The atomic electron affinity of neon is not positive, as its atom forms no stable anion. Strontium's atomic electron affinity is 0.052 eV. The atomic electron affinity of the phosphorus atom is 0.75 eV. The measured atomic electron affinity of lutetium is 0.24 eV.